Calculated properties

- CdI2-type HfS2: r²SCAN + SOC (remark: The undoped crystal's own electrons and holes change the coefficient by 10 μV/K or more up to 10¹⁸ per cm³ at 900 K, and the second set's often at heavier doping and lower temperature too. Those values hang on the gap, and on giving electrons and holes the same relaxation time. r2SCAN usually makes a gap too narrow. HSE06 gives these bands a gap of 1.84 eV) undoped Seebeck coefficient (900 K) -125 μV/K
- FrInO (space group Cmce): r²SCAN+rVV10 volume 28 Å³ per atom
- NiPt9Ta2 (space group P4/mmm, #123), neutral Ta vacancy defect (Vac_Ta), 24-atom cell, chemical potentials of the pure elements: DFT (PBEsol) formation energy 3.4 eV
- NiFeGaO4 (space group Imma): r²SCAN+U hole mass (along c) 1.3 m_e, hole mass (along a) 1.3 m_e, hole mass (along b) 3.5 m_e
- Au4RbSb12 (space group Im-3, #204): r²SCAN+rVV10 net magnetic moment 0.0 μB per atom
- Hg2ZnTe3 (space group Cc), at 300 K: r²SCAN+rVV10 lattice thermal conductivity 0.60 W/(m K), isotopically pure lattice thermal conductivity 0.60 W/(m K), lattice thermal conductivity in 100 nm grains 0.43 W/(m K), lattice thermal diffusivity 0.48 mm²/s, isochoric heat capacity 1.25 MJ/(m³ K), heat capacity weighted anharmonic linewidth percent of frequency 6.3
- BaLi3NaB6O12 (space group R-3, #148): DFT (r2SCAN) mean electron effective mass 0.66 electron masses
- SrCaGe(001) with a SrO(100) overlayer: r²SCAN+rVV10 work of separation 0.584 J/m², shortest distance across 2.35 Å, interface dipole -1.51 eV
- MoTiSi2C4 (space group P3m1, #156): DFT (PBEsol) lowest optical phonon at the zone centre (negative if imaginary) 93.21 cm⁻¹
- anti-Ruddlesden–Popper Ca4As2O (space group I4/mmm): r²SCAN + SOC undoped conductivity over relaxation time (900 K) 0.00043 ×10¹⁸ per Ω m s
- La3Au4Ge2 (space group C2/m): DFT (r2SCAN) volume 24 Å³ per atom
- AlYGe (space group I4/mmm, #139): DFT (r2SCAN) mean Bader charge (Y) 1.52 e, mean Bader charge (Al) 0.50 e, mean Bader charge (Ge) -2.02 e
- NbCoBa4O8 (space group Cmmm, #65), temp. 600 K: r²SCAN+U lattice thermal conductivity (a) 2.4 W/(m K), lattice thermal conductivity (b) 2.0 W/(m K), lattice thermal conductivity (c) 2.3 W/(m K)
- Lu2O3 (space group Cmcm, #63), biaxial ε_∥ = -3%, (010) plane: DFT (PBEsol) (remark: doubtful) onset of strong absorption (10 per μm) 3.752 eV
- SnMg2S4 (space group Pnma, #62): DFT (r2SCAN) electrons per atom (filled shells, Sn 5s) 1.2, band centre from the valence band top (filled shells, Sn 5s) -8.11 eV, electrons per atom (filled shells, Sn 5p) 2.0, electrons per atom (filled shells, S 3p) 5.0, band centre from the valence band top (filled shells, S 3p) -1.83 eV
- Al6Ga5Zn (space group C2/m, #12): DFT (r2SCAN) colour CIELAB (L*) 97, colour CIELAB (a*) 0.00, colour CIELAB (b*) 0.00, colour CIELAB (C*) 0.00
- Zn8Ir2Ni (space group Immm, #71): DFT (r2SCAN) interband ε2 (3 eV) 12, interband ε2 (5 eV) 8.6
- BiPbAsO5 (space group P-1, #2): HISS mean electron effective mass 0.70 electron masses
- BiAgSr2 (space group P4/mmm, #123): hybrid DFT (HSE06) calculated band gap with spin-orbit coupling 0.00 eV
- AlCu2BaSe4 (space group I222, #23): r²SCAN+rVV10 band centre from the Fermi level (filled shells, Se 4p) -2.29 eV
- AlZnLiP2 (space group I212121, #24): r²SCANh net magnetic moment 0.0 μB per atom
- Mo2La5O12 (space group P1, #1): r²SCAN+U mean electron effective mass 11.00 electron masses
- ZrSbSe (space group Immm, #71): DFT (r2SCAN) reflectance (450 nm) 44 %, reflectance (550 nm) 45 %, reflectance (633 nm) 47 %, reflectance (650 nm) 48 %
- Ni2PTe2 (space group P63/mmc, #194): r²SCAN+rVV10 mean Bader charge (Ni) 0.14 e, mean Bader charge (P) -0.24 e, mean Bader charge (Te) -0.02 e
- InZrY2 (space group P4/mmm, #123): DFT (r2SCAN) mean Bader charge (Y) 1.23 e, mean Bader charge (Zr) -1.02 e, mean Bader charge (In) -1.44 e
- BaCo2F6 (space group P-31m): r²SCAN+U formation energy -3.0 eV per atom
- AuTeI (space group P21/c, #14): DFT (PBE) volume 38 Å³ per atom [experimental value: volume = 32.36 Å³/atom (diffraction)]
- SnNi (space group P63/mmc, #194), lattice parameters set to PtSn values: SOGGA lowest optical phonon at the zone centre (negative if imaginary) 89.88 cm⁻¹
- BiNi2O4 (space group Fd-3m): hybrid DFT (HSE06) calculated band gap 0.0 eV
- PaKSb2 (space group R-3m, #166): r²SCAN+rVV10 nearest neighbours (Pa–Sb) 3.06 Å, nearest neighbours (K–Sb) 3.56 Å
- AlTi2B6 (space group P6/mmm, #191): DFT (r2SCAN) nearest neighbours (B–B) 1.73 Å, nearest neighbours (Ti–B) 2.35 Å, nearest neighbours (Al–B) 2.37 Å
- Sc2Co3 (space group Immm): DFT (r2SCAN) states at the Fermi level 0.61 per eV per atom